First-principles data

* CuMo2O8Tm in C2/c: r2SCAN (remark: 4f levels left out) calculated bandgap energy 0.65 eV
* CdS2Zn in Cm: HISS calculated bandgap energy 3.02 eV
* CsPb3Br7 in C2/m: HSE06 calculated bandgap energy 3.31 eV
* SbTi5 (100) surface in Cmmm, 12.0 Å thick layer: r2SCAN+SOC calculated bandgap energy 0.00 eV
* chernovite-(Y) (yttrium arsenate): an optimally tuned hybrid with spin-orbit coupling calculated bandgap energy 7.41 eV
* Ir3Y2Zr in P4/mmm, +2% (001) biaxial strain: BLYP calculated bandgap energy 0.00 eV
* Ba2Mn3O18Se6 in P21/c: HSE06 calculated bandgap energy 2.34 eV
* AgHg2AlS4 in I-42m: DD-r2SCANH calculated bandgap energy 1.75 eV
* B24ScZr in R-3m: r2SCAN calculated bandgap energy 0.00 eV
* Ti6NbIn5 in Cmmm: r2SCAN calculated bandgap energy 0.00 eV
* BaCr5S8 in C2/m: HSE06 calculated bandgap energy 0.00 eV
* Ca2MgSi2O7 in P-421m: r2SCAN calculated bandgap energy 5.23 eV; vs measured: optical gap 7.0 eV (roughly, between 10 K and room temperature, from the excitation spectra of Eu²⁺)